Calculated properties

Calculations on hexagonal MgYPd [No. 194] with r2SCAN meta-GGA yield a volume of 21.6 Å³ per atom.
Calculations on LaAl2Si2 [P-3m1] (+2% biaxial strain in the (0001) plane) with r2SCAN meta-GGA yield a volume of 22.3 Å³ per atom.
With N12, we obtain for rhombohedral In$_3$Al$_2$Sb$_2$As$_3$ [No. 160] (ε_[1-100] = +2%, uniaxial) a volume of 28.5 Å³ per atom.
Experimentally, CdSnF6 (R-3) has a volume of 15.06 Å³/atom (diffraction). With LAK, we obtain for cubic CdSnF$_6$ [No. 225] a volume of 18.6 Å³ per atom.
With HSE06+D3(BJ), we obtain for ZrSe2 [R-3m] a volume of 24.1 Å³ per atom.
Calculations on BiInF6 [R-3] with r2SCAN meta-GGA yield a volume of 16.9 Å³ per atom.
With r2SCAN meta-GGA, we obtain for orthorhombic PdAg$_3$Zn$_4$ [No. 53] a volume of 15.3 Å³ per atom.
With SOGGA, we obtain for VRuCo2 [P4/mmm] a volume of 11.3 Å³ per atom.
Calculations on tetragonal Ti$_2$Fe$_2$IrPtGa$_2$ [No. 115] with r2SCAN meta-GGA yield a volume of 13.7 Å³ per atom.
Calculations on triclinic SrAg$_2$ScF$_8$ [No. 2] with r2SCAN meta-GGA yield a volume of 14.2 Å³ per atom.
With r2SCAN+SOC, we obtain for trigonal In$_2$GaNSb$_2$ [No. 156] ((11-20) in-plane biaxial strain of +1.5%) a volume of 26.4 Å³ per atom.
With DFT (PBEsol), we obtain for NiAs-type AlP a volume of 15.9 Å³ per atom.
Calculations on orthorhombic Ag$_2$ZnGa$_3$ [No. 25] with r2SCAN meta-GGA yield a volume of 17.4 Å³ per atom.
With DFT (PBEsol), we obtain for rhombohedral HfSiC$_2$ [No. 160] a volume of 13.0 Å³ per atom.
With r2SCAN meta-GGA, we obtain for monoclinic HgIr$_2$O$_6$ [No. 12] a volume of 12.7 Å³ per atom.
Calculations on triclinic Sr$_7$Pa$_4$WF$_{44}$ [No. 1] with r2SCAN meta-GGA yield a volume of 15.8 Å³ per atom.
Calculations on tetragonal Fe$_3$Ni$_4$Al [No. 139] with r2SCAN meta-GGA yield a volume of 11.4 Å³ per atom.
With r2SCAN meta-GGA, we obtain for hexagonal CoAl$_3$ [No. 194] a volume of 13.8 Å³ per atom.
With r2SCAN+D3(BJ), we obtain for RbTaF3 [Pm-3m] (remark: doubtful: the cells may be in different spin or electronic states, so their differences needn't come from the stated change) a volume of 15.8 Å³ per atom.
Calculations on cubic InCuSb [No. 216] with DFT (PBEsol) yield a volume of 21.6 Å³ per atom.
Calculations on HoMn2O5 [Pbam] with r2SCAN+U yield a volume of 10.8 Å³ per atom.
Calculations on rhombohedral Ba$_2$NiPt$_6$P [No. 166] with r2SCAN meta-GGA yield a volume of 20.7 Å³ per atom.
With r2SCAN+rVV10, we obtain for orthorhombic K$_3$FeAs$_2$ [No. 72] a volume of 29.6 Å³ per atom.
Calculations on tetragonal Pt$_2$Ga$_2$Al [No. 116] with r2SCAN+rVV10 yield a volume of 16.0 Å³ per atom.
With r2SCAN meta-GGA, we obtain for Zr4NiRu [I422] a volume of 19.3 Å³ per atom.
When BiCuP2Se6 (R-3) is measured, the volume is 24.65 Å³/atom (293 K, diffraction). Calculations on BiCuP2Se6 [R-3] with r2SCAN+rVV10 yield a volume of 25.2 Å³ per atom.
Calculations on tetragonal Ca$_2$Pd$_5$InAl$_2$ [No. 127] with r2SCAN meta-GGA yield a volume of 18.2 Å³ per atom.
Calculations on CsNiH [Cmcm] with PET-MAD-S 1.6 (machine-learned potential) yield a volume of 22.7 Å³ per atom.
With MACE-MPA-0 (machine-learned potential), we obtain for tetragonal Ba$_2$FeF$_6$ [No. 139] (remark: doubtful: it relaxed to a cell whose proportions differ from the given one's by over 8%) a volume of 16.6 Å³ per atom.
With SG4, we obtain for cubic PtAlSi [No. 216] a volume of 16.1 Å³ per atom.
Calculations on Li2GaGeO3N [Pmn21] with HSE06 hybrid DFT yield a volume of 10.8 Å³ per atom.
In experiments on CrTi2O5 (C2/c), the volume is 10.37 Å³/atom (diffraction). With HSE06 hybrid DFT, we obtain for monoclinic CrTi$_2$O$_5$ [No. 15] a volume of 10.4 Å³ per atom.